We ran r²SCAN on MnP-type PdSi (Pnma) and found that its thermal expansion coefficient along the a axis at room temperature is 14.0 ppm/K, its linear thermal expansion coefficient α$_{b}$ at room temperature is -4.6 ppm/K and its c-axis CTE at room temperature is 21.0 ppm/K. Measurements on it find a linear thermal expansion coefficient of 16 10⁻⁶/K.

When B-vanadium pentoxide is calculated with r²SCAN, the thermal expansion coefficient along the a axis at room temperature is 2.3 ppm/K, the linear thermal expansion coefficient α$_{b}$ at room temperature is 5.7 ppm/K and the c-axis CTE at room temperature is 15.0 ppm/K. In experiments on V2O5 (Pmmn), the linear thermal expansion coefficient is 17.2 10⁻⁶/K (303 to 902 K, X-ray powder diffraction) and the linear thermal expansion coefficient is 35.2 10⁻⁶/K (along c, 303 to 902 K, X-ray powder diffraction).

We ran r²SCAN on LaRu$_{2}$Ge$_{2}$ (I4/mmm) and found that its thermal expansion coefficient along the a axis at room temperature is 5.9 ppm/K, its linear thermal expansion coefficient α$_{b}$ at room temperature is 5.9 ppm/K and its c-axis CTE at room temperature is 12.9 ppm/K.

When MnP-type rhodium silicide is calculated with r²SCAN, the thermal expansion coefficient along the a axis at room temperature is 5.9 ppm/K.

When 2H delafossite copper aluminum oxide is calculated with r²SCAN, the thermal expansion coefficient along the a axis at room temperature is 8.5 ppm/K, the linear thermal expansion coefficient α$_{b}$ at room temperature is 8.5 ppm/K and the c-axis CTE at room temperature is 2.1 ppm/K. Measurements on CuAlO2 (delafossite, R-3m) find a linear thermal expansion coefficient of 11 10⁻⁶/K (along a) and a linear thermal expansion coefficient of 4.1 10⁻⁶/K (along c).

We ran r²SCAN on monoclinic dysprosium oxide and found that its thermal expansion coefficient along the a axis at room temperature is 6.4 ppm/K, its linear thermal expansion coefficient α$_{b}$ at room temperature is 10.1 ppm/K and its c-axis CTE at room temperature is 7.5 ppm/K. When Dy2O3 (C-form, Ia-3) is measured, the linear thermal expansion coefficient is 7.58 10⁻⁶/K (298 to 773 K). When Dy2O3 (C-type rare earth, Ia-3) is measured, the linear thermal expansion coefficient is 8.1 10⁻⁶/K (298 to 933 K, approximate, common value for several rare-earth oxides).